Simulation summary

hybrid DFT (HSE06) run on Heusler Ni2MnIn finished: m_spin(Ni) = 0.95 μB, m_spin(Mn) = 4.20 μB; vs expt.: ordered moment = 0.34 μB (for Ni, 15 K, XMCD), ordered moment = 3.7 μB (for Mn, 15 K, XMCD)
DFT (PBEsol) run on Ni3TeO6 [R3] finished: m_spin(Ni) = 1.45 μB; vs expt.: ordered moment = 2.03 μB (for Ni, neutron powder diffraction)